Simulation summary

When LaReN2 in I-42d is calculated with r2SCAN, the cell volume per atom is 15 Å^3/atom.
We ran BEEF-vdW on Pb3STe2 in P-3m1, trigonal and found that its cell volume per atom is 33 Å^3/atom.
When ordered Sn0.5Ge0.2Si0.3 in Imm2, orthorhombic is calculated with MACE-MPA-0 (machine-learned potential), the cell volume per atom is 28 Å^3/atom.
When C10H19N2O4P in P21 is calculated with r2SCAN+rVV10, the cell volume per atom is 9 Å^3/atom.
When ordered Mg0.25Hg0.75O in Cmcm, orthorhombic is calculated with MACE-MPA-0 (machine-learned potential) (remark: doubtful: it relaxed to a cell whose proportions differ from the given one's by over 8%), the cell volume per atom is 17 Å^3/atom.
In the lab, CuTe (Pmmn) shows a volume of 21.37 Å³/atom (diffraction). We ran vdW-DF3-opt2 on vulcanite CuTe and found that its cell volume per atom is 23 Å^3/atom.
When Sc5MgAl6 in Immm, orthorhombic is calculated with r2SCAN, the cell volume per atom is 19 Å^3/atom.
When MnRuAs4 in P2/m, monoclinic is calculated with PBEsol, the cell volume per atom is 16 Å^3/atom.
When Na3Y2MoO6 in C2/m, monoclinic is calculated with r2SCAN+U, the cell volume per atom is 13 Å^3/atom.
When a chemically disordered alloy of Hf0.25Zr0.75CuSi2 in P4/nmm, tetragonal is calculated with r2SCAN, the cell volume per atom is 15 Å^3/atom.
When ScMgAg3 in Cmcm, orthorhombic is calculated with r2SCAN, the cell volume per atom is 18 Å^3/atom.
When Ti3Ir (Pm-3n) is measured, the volume is 15.71 Å³/atom (diffraction). When Ti3Ir in Cmcm, orthorhombic is calculated with HSE06, the cell volume per atom is 16 Å^3/atom.
Experimentally, unstrained HfO2 (P21/c) has a volume of 11.53 Å³/atom (diffraction). When HfO2 in Pbcn, orthorhombic (-0.75% strain applied along the [001] axis) is calculated with HSE06, the cell volume per atom is 12 Å^3/atom.
When NaLuF4 in P3, trigonal is calculated with r2SCAN, the cell volume per atom is 12 Å^3/atom.
When InTi3N2 in P63/mmc, hexagonal is calculated with r2SCAN, the cell volume per atom is 13 Å^3/atom.
When VZrCrRu in P4mm is calculated with r2SCAN (remark: doubtful), the cell volume per atom is 15 Å^3/atom.